When CsTl2MoBr8 (space group P2/m) is calculated with r²SCAN+U+rVV10, the energy above hull is 90 meV/atom, the density is 5.29 g/cm³ and the formation energy with spin-orbit coupling is -0.916 eV/atom.

We ran PBEsol on Pb6CdSTe6 (space group R3m) ((0001) plane strained biaxially by +1.5%, remaining dimensions unchanged) (remark: without LO-TO splitting) and found that its highest zone-center phonon is 177 cm-1.

We ran r²SCAN+rVV10 on Ba2IrAuN (space group P4/mmm) and found that its unscreened plasma energy of free electrons is 4.54 eV, its least unscreened plasma energy over polarisations is 3.59 eV, its lowest plasmon is 10.92 eV, its interband onset is 0.65 eV and its sunlight absorbed by an opaque piece is 54 %.

We ran r²SCAN+rVV10 on scandium trialuminide (100)/zinc fluoride (110) and found that its shortest distance across is 1.87 Å and its interface dipole is -1.62 eV.

When Bi12TiO20 (space group I23) is calculated with HSEsol, the elastic constant C33 is 135 GPa, the elastic constant C44 is 25.4 GPa and the elastic constant C66 is 25.4 GPa. In experiments on Bi12TiO20 (I23), the C44 is 25 GPa (295 K, piezoelectric resonance).

We ran r²SCAN+rVV10 on gold(111)/AgScSe2(10-10) and found that its shortest distance across is 2.56 Å.

When Br replacing S in CsDyS4 (space group P4/nbm) is calculated with DD-RSH-CAM (remark: 4f levels left out), the transition level above valence band (+1/0) is 0.96 eV, the transition level below conduction band (+1/0) is 1.57 eV, the transition level above valence band (0/-1) is 1.03 eV and the transition level below conduction band (0/-1) is 1.50 eV.

When the 193Ir Mössbauer spectrum of FeNiIr6 (space group P4/mmm) is calculated with r2SCAN, the mean isomer shift against Ir metal is 0.35 mm/s.